First-principles data

r2SCAN meta-GGA predicts that Mg2MoO4(SeO3) (space group P2_1, monoclinic) has a static dielectric constant of 6.8. r2SCAN meta-GGA predicts that Fe3Co (space group P4/nmm) has a worst-axis resistivity scaling figure of merit ρ0 × λ of 13.2 ×10⁻¹⁶ Ω m² and a degree of spin polarization of the current of 65 %. HSE06 hybrid DFT gives Li2SrSiS4 (space group I-42m) a calculated min. direct gap of 3.78 eV. Experiment gives Li2SrSiS4 (I-42m) a band gap of 3.94 eV (powder, 295 K, diffuse reflectance). HSE06 hybrid DFT predicts that Hf4NbVC6 (space group C2/m, monoclinic) has a lowest ω_opt(Γ) (< 0 if imaginary) of 85.35 cm-1. HSE06 hybrid DFT predicts that CsRbBr2F2 (space group Cmcm, orthorhombic) has a G_VRH of 6.53 GPa, a VRH Young's modulus of 17.43 GPa, a mixing energy relative to RbBrF and CsBrF in the I4/mmm structure of 6.122 meV per atom, a Poisson's ratio (Voigt–Reuss–Hill average) of 0.335, a longitudinal wave velocity of the polycrystalline aggregate of 2.608 km s⁻¹ and an aggregate shear-wave velocity VS of 1.300 km s⁻¹. HSE06 + spin-orbit coupling gives p-type transport in MgHgSi2P4 (space group I-4, tetragonal) a thermopower S with 1e+18 carriers/cm³ at 600 K of 747 uV/K, a thermopower S with 1e+19 carriers/cm³ at 600 K of 549 uV/K, a thermopower S with 1e+20 carriers/cm³ at 600 K of 353 uV/K and a thermopower S with 1e+21 carriers/cm³ at 600 K of 166 uV/K. r2SCAN meta-GGA gives ThNi2In (space group Fm-3m, cubic) a magnetic moment of 0.00 μB per atom. r2SCAN+U gives LiNiAsO4 (space group Pnma) a formation energy relative to the convex hull of 5 meV per atom and a density of 4.59 g/cm^3. r2SCAN+U gives titanium monoxide (TiO) (space group P-62m, hexagonal) a volume of 10.5 Å³ per atom. As measured, TiO (Fm-3m) has a volume of 9.89 Å³/atom (diffraction). r2SCAN+U gives cobalt niobate (CoNb2O6) (space group C2/m, monoclinic) a formation energy relative to the convex hull of 63 meV per atom and a density of 5.12 g/cm^3. As measured, CoNb2O6 (Pbcn) has a density of 5.56 g/cm³. r2SCAN+U gives Fe5Si3O12 (space group Cc, monoclinic) a saturation magnetization of 0.29 T. HSE06 + spin-orbit coupling gives n-type conduction in MgGaAlTeSe3 (space group P1, triclinic) a peak relaxation-time-normalized power factor at 300 K with S at least 100 μV K⁻¹ in absolute value of 3.1 ×10¹⁰ W/(m K² s) and a peak relaxation-time-normalized power factor at 600 K with S at least 100 μV K⁻¹ in absolute value of 17 ×10¹⁰ W/(m K² s). r2SCAN+U predicts that FrFeVF6 (space group Imma) has a largest magnetic moment from the spin density integrated over an atomic sphere of 3.45 Bohr magnetons and a stabilization energy of the best altermagnetic state over the best competing magnetic state of -0.1 meV per magnetic atom. r2SCAN meta-GGA gives Ni2RhGa3 (space group P4/mmm, tetragonal) a C_abs/V of a small sphere in water (400–700 nm) of 20 μm²/μm³ and a C_abs/V of a small sphere in water (700–1350 nm) of 7.4 μm²/μm³. r2SCAN+D3(BJ)-ATM predicts that Ag2SeI4 (space group I4/m, tetragonal) has a lowest ω_opt(Γ) (< 0 if imaginary) of 33.24 cm-1, a mean electronic dielectric constant ε∞ of 6.746 and a long-wavelength refractive index n∞ averaged over polarisation directions of 2.597. r2SCAN meta-GGA gives Cs5Au4At (space group I4/m, tetragonal) a mean Bader charge on cesium atoms of 0.79 e, a mean Bader charge on gold atoms of -0.80 e and a mean Bader charge on astatine atoms of -0.78 e. r2SCAN shifted to the HSE06 gap predicts that NiRhIO6 (space group P-31c, trigonal) has an E_onset (direct absorption, α = 1/μm) of 3.02 eV, a calculated onset–gap separation (E_onset − E_gap) of 0.40 eV, an E_onset (direct absorption, α = 10/μm) of 3.34 eV, an α_direct at λ = 589 nm of 0.00 per μm and a photovoltaic efficiency limit of a 0.5 μm film from direct optical transitions of 3.7 %. r2SCAN meta-GGA predicts that NiCuSb2 (space group P-3m1, trigonal) has a hyperbolic bandwidth of 0.00 eV and a mean imaginary part of the interband dielectric function from 800 to 2500 nm of 43. r2SCAN meta-GGA predicts that Ba2Rh2Zn3 (space group C2/m, monoclinic) has a Re(ε) at 633 nm of -2.1 and an imaginary part of the dielectric constant at a wavelength of 633 nm of 15. DFT (PBEsol) predicts that CuGa2Te4 (space group Ama2) has a DOS within ~0.4 eV of EF of 0.349 states/eV per atom and a relative energy vs. I-42m ordering of -1.413 meV per atom. r2SCAN meta-GGA predicts that Zr2RhAu6 (space group C2/m, monoclinic) has an unscreened Drude plasma frequency ħω_p of 3.57 eV, a lowest bare plasma energy over all polarisations of 3.13 eV, an energy of the lowest plasmon mode of 11.44 eV, a solar energy absorption of an opaque layer of 45 %, a visible light transmittance of a 10 nm film of 21 % and a hyperbolic bandwidth of 0.00 eV. DFT (PBEsol) predicts that NbRuCoAl (space group F-43m) has a DOS within ~0.4 eV of EF of 0.638 states/eV per atom, a near-EF spin polarization of 43.81 % and a maximum atom-resolved spin moment of 0.817 Bohr magnetons. r2SCAN+rVV10 gives C12H4B2Br2Cl4 (space group C2/c, monoclinic) an avg. Bader vol. (C) of 10.5 Å^3, an avg. Bader vol. (H) of 6.3 Å^3, an avg. Bader vol. (B) of 3.3 Å^3, an avg. Bader vol. (Br) of 37.4 Å^3 and an avg. Bader vol. (Cl) of 28.7 Å^3. r2SCAN meta-GGA predicts that tetragonal LaOF (space group P4/nmm) has a density-of-states mass of conduction electrons of 9.2 m₀, an effective conduction band density of states (300 K) of 7e+20 cm⁻³, an energy separation to the next conduction band of 0.00 eV, an effective hole mass of 2.5 m₀, a density-of-states mass md* for holes of 8.1 m₀ and a valence-band effective DOS at 300 K of 5.8e+20 cm⁻³.